Calculated properties

r2SCAN+rVV10 predicts that Zn2La2I (R-3m, No. 166) has an energy above hull (E_hull) of 0.0 meV atom⁻¹, an E_coh per atom of 3.46 eV per atom, a D_calc of 6.29 g cm⁻³ and a DFT+SOC formation energy of -0.796 eV per atom.
hybrid DFT (HSE06) predicts that Al-site Ga in alpha-Al2O3 (R-3c, No. 167) (remark: some electrons of Ga_Al(-2) may be the host's own; shallow levels aren't counted) has a lowest stable charge state q_min of -2 e.
HSE06+D3 predicts that Fe2SrAs2 (I4/mmm, No. 139) has a theoretical direct band gap of 0.55 eV.
hybrid DFT (HSE06) predicts that Bi2BaO6 (P63/mcm, No. 193) has a theoretical direct band gap of 3.15 eV, a theoretical SOC-corrected band gap of 2.86 eV, a D_calc of 6.94 g cm⁻³ and a ΔE vs. competing phases of -11 meV atom⁻¹. In the lab, Bi2BaO6 (P-31m) shows a band gap of 2.6 eV (powder, 295 K, diffuse reflectance). In the lab, Bi2BaO6 (PbSb2O6 type, P-31m) shows a band gap of 1.93 eV.
DFT (r2SCAN) gives Ir3Hf2Sc (P4/mmm, No. 123) a bare Drude plasma energy of 5.03 eV, an unscreened plasma energy (minimum over polarisation directions) of 3.62 eV, a lowest-energy plasmon of 13.84 eV, a plasmonic figure of merit −ε′/ε″ at 633 nm of 0.03, a solar energy absorption of an opaque layer of 42 % and a T_vis of a 10 nm film of 27 %.
DFT (r2SCAN) predicts that Co2Ta (Cmmm, No. 65) has a min. optical phonon freq. at Γ (imag. as negative) of 99.60 cm⁻¹.
DFT (r2SCAN) predicts that beta-AuTi3 (Pm-3n, No. 223) has a min. optical phonon freq. at Γ (imag. as negative) of 106.2 cm⁻¹.
r2SCAN+U predicts that Rh4Ga2FeCu5O13 (P-6m2, No. 187) (remark: the magnetic order is undecided) has a total magnetic moment per atom of 0.0 μ_B/atom.
r2SCAN+U gives PuPbO4 (Pbcm, No. 57) a heat of formation of -2.2 eV per atom.
r2SCAN+U predicts that norbergite-type Fe3BO6 has an energy above hull (E_hull) of 3 meV atom⁻¹ and a D_calc of 4.74 g cm⁻³.
rVV10 predicts that Mn2FeNi9 (P-3m1) has a total magnetic moment per atom of 1.2 μ_B/atom.
DFT (PBEsol) predicts that Y3Pd2Ga (P4/mmm) has a min. optical phonon freq. at Γ (imag. as negative) of 64.05 cm⁻¹, a ρab (phonon-limited, 300 K) of 26.04 micro-ohm cm, an electron-phonon interaction constant lambda of 0.460 and an electronic MFP λe (T = 300 K) of 4.971 nm.
DFT (LDA) gives RhBr3 (C2/m) (at 2 GPa) a min. optical phonon freq. at Γ (imag. as negative) of 74.57 cm⁻¹.
r2SCAN+rVV10 predicts that SnZrSe3 (Pnma, No. 62) has a principal component of the electric field gradient at the zirconium site of -1.96 ×10²¹ V/m², an asymmetry parameter of the electric field gradient at Zr of 0.29, an absolute value of the nuclear quadrupole coupling constant of zirconium of 8.34 MHz, a frequency of the uppermost Zr NQR line of 2.46 MHz, a principal component of the electric field gradient at the tin site of -10.1 ×10²¹ V/m² and an asymmetry parameter of the electric field gradient at Sn of 0.58.
r2SCAN+rVV10 shifted to the HSE06 gap predicts that C4H16N2O8S2Zn (C2/m, No. 12) has an index of refraction at 589 nm for light polarized 14° from the c-axis of 1.54, a nb(589 nm) of 1.55 and an index of refraction at 43° to the a-axis for a wavelength of 589 nm of 1.55.
DFT (r2SCAN) gives Pt2Sc5 (C2/c, No. 15) a modulus of elasticity in shear of 21 GPa and an E-modulus of 58 GPa.
DFT (r2SCAN) gives Fr2AgCmF6 (Fm-3m, No. 225) an energy above hull (E_hull) of 26 meV atom⁻¹, a D_calc of 7.21 g cm⁻³, a total magnetization of 7 μB per formula unit and a DFT+SOC formation energy of -3.045 eV per atom.
PET-MAD-S 1.6 (machine-learned potential) predicts that Sn2Ge3Se3Te2 (R-3m, No. 166) has a compression modulus of 51 GPa.
r2SCAN+rVV10 with HSE06 band edges gives Se-site I in SbSe2 (C2/m, No. 12) (Wyck. 4i, x/a = 0.35, y/b = 0, z/c = 0.4) (remark: further charges may be stable) a transition level (-/+) above Ev of 1.11 eV and a transition level (-/+) below Ec of 0.10 eV.
r2SCAN+rVV10 gives C15H10BrClO2S (P-1, No. 2) an energy spacing of the two uppermost valence bands of 0.00 eV.
DFT (r2SCAN) gives CoCeGeH (P4/nmm, No. 129) a principal component of the electric field gradient at the cobalt site of -3.64 ×10²¹ V/m², an asymmetry parameter of the electric field gradient at Co of 0.02, an absolute value of the nuclear quadrupole coupling constant of cobalt of 37.0 MHz, a frequency of the uppermost Co NQR line of 7.92 MHz, a principal component of the electric field gradient at the germanium site of 4.34 ×10²¹ V/m² and an asymmetry parameter of the electric field gradient at Ge of 0.11.
DFT (LDA) gives SnAuPd2 (Pmmm, No. 47) a density of states N(E) averaged over approximately EF ± 0.4 eV of 0.518 states/eV per atom.
hybrid DFT (HSE06) predicts that Zn vacancy in MgZn7O8 (Cm) (site 2a at 0.09 0 0.67) has a double donor level (+/2+) above Ev of 0.45 eV, a double donor level (+/2+) below Ec of 2.36 eV, a transition level (-/+) above Ev of 0.71 eV, a transition level (-/+) below Ec of 2.10 eV, a double acceptor level (2-/-) above Ev of 1.30 eV and a double acceptor level (2-/-) below Ec of 1.52 eV.
DFT (PBEsol) predicts that SnZrYC (P-3m1, No. 164) has a heat of formation of -0.7 eV per atom.